Simulation summary

With DFT-r2SCAN, we obtain for Li$_3$LuO$_3$ (No. 167) a cell volume per atom of 11.6 Å3/atom.
With DFT-r2SCAN, we obtain for RhNiAg$_2$ (No. 123) an average DOS within approximately ±0.2 eV of the Fermi level of 1.008 states/eV per atom, an average Fermi velocity of 3.417 10⁵ m/s, a spin polarisation in the vicinity of the Fermi level of -64.79 % and a maximum local spin moment of 0.926 Bohr magnetons.
Calculations on Hg$_2$Zn$_3$S$_3$Se$_2$ (No. 160) with PET-MAD-S 1.6 (machine-learned potential) yield a bulk elastic modulus of 60 GPa.
With DFT-HSE06, we obtain for PtSc$_6$Br$_{10}$ (No. 2) a calculated band gap of 1.28 eV.
Calculations on SrCa2H6 (P-3m1) with r²SCAN+rVV10 yield an average electron effective mass of 0.54 m_e.
Calculations on MnCrF7 (Imma) with r²SCAN+U yield a largest atomic magnetic moment of 2.40 Bohr magnetons, a spontaneous magnetization of 0.00 T and a min(E$_{non}$-FM) − E$_{FM}$ of -3 meV per magnetic atom.
With DFT-r2SCAN, we obtain for K$_2$CoMnS$_4$ (No. 13) a largest atomic magnetic moment of 3.10 Bohr magnetons, a spontaneous magnetization of 0.00 T and a min(E$_{non}$-FM) − E$_{FM}$ of -272 meV per magnetic atom.
Calculations on CsCrCl$_3$ (No. 221) with r²SCAN+rVV10 yield a cell volume per atom of 25.1 Å3/atom. As measured, CsCrCl3 (P63mc) has a volume of 28.38 Å³/atom (diffraction).
With optB86b-vdW, we obtain for TlBi2O4I (P4/mmm) a cell volume per atom of 18.6 Å3/atom.
Calculations on MgRh6As4 (P-6m2) with DFT-PBE yield a heat of formation of -0.52 eV/atom.
With VASP (PBEsol), we obtain for hexagonal 4H-SiC with Be at a doping level of 10^16.1 cm⁻³ (growth conditions: 1600 °C, anion share 1) an acceptor level measured from the valence-band edge of 0.293 eV, a solid solubility as log10(atoms/cm³) of 17.42 and a supersaturation Δμ of -0.302 eV.
With PET-OMat-S (machine-learned potential), we obtain for Pd3Au3Sn2 (Amm2) (remark: without LO-TO splitting) a highest-frequency Γ mode without LO–TO splitting of 157 cm-1.
Calculations on WVC$_2$ (No. 25) with DFT-r2SCAN yield a VRH Poisson's ratio of 0.258, an isotropic aggregate V$_P$ of 7.408 km s⁻¹, a transverse sound velocity v$_t$ of the polycrystalline aggregate of 4.234 km s⁻¹ and an elastic Debye temperature θ$_D$ of 653.5 K.
With DFT-PBE, we obtain for NaSbF$_6$ (No. 225) a cell volume per atom of 19.9 Å3/atom. Measurements on NaSbF6 (Fm-3m) find a volume of 17.13 Å³/atom (diffraction).
Calculations on Cs2GeI4Br2 (I4/mmm) with r²SCAN+rVV10 yield a crystallographic density D$_x$ of 4.77 g/cm³, a decomposition energy (negative if stable) of 33 meV/atom and a cohesive energy E$_c$ of 2.65 eV/atom.
Calculations on Ba$_2$TaMoO$_6$ (No. 166) with DFT-r2SCAN yield a calculated minimum vertical gap between the valence and conduction bands of 0.91 eV.
With DFT-r2SCAN, we obtain for Li$_3$MnSb$_2$ (No. 137) a largest atomic magnetic moment of 4.09 Bohr magnetons, a spontaneous magnetization of 0.37 T, an abs(P(E$_F$)) of 100 % and a min(E$_{non}$-FM) − E$_{FM}$ of 40 meV per magnetic atom.
With DFT-r2SCAN, we obtain for Li$_2$MnOsO$_6$ (No. 146) (remark: the magnetic order is undecided) a magnetization M of 0.00 μ_B/atom.
With DFT-r2SCAN, we obtain for RaPdP (No. 187) a crystallographic density D$_x$ of 7.80 g/cm³, a decomposition energy (negative if stable) of 63 meV/atom, a cohesive energy E$_c$ of 3.92 eV/atom and an electronic density of states at the Fermi level N(E$_F$) of 0.42 per eV per atom.
With PBE+D3(BJ), we obtain for a sheet of P-AuBr (2-layer slab) a cleavage energy E$_{cl}$ of 0.31 J/m^2.
With PET-OMAD-S (machine-learned potential), we obtain for LiIn$_5$Se$_8$ (No. 216) a lowest Γ-point phonon frequency excluding acoustic modes (imaginary reported as negative) of 33.95 cm-1.
Calculations on Ca2Sn3O8 (C2/m) with DD-r²SCANH with spin-orbit coupling yield a difference between the lowest direct and fundamental band gaps (E$_{dir}$ − E$_g$) in DD-r2SCANH of 0.28 eV.
With r²SCAN+U, we obtain for CrF$_4$ (No. 109) a crystallographic density D$_x$ of 3.56 g/cm³ and a decomposition energy (negative if stable) of 12 meV/atom. In experiments on CrF4 (amorphous), the density is 2.89 g/cm³.
With r²SCAN+U+rVV10, we obtain for KMnF$_4$ (No. 2) a magnetization M of 0.00 μ_B/atom.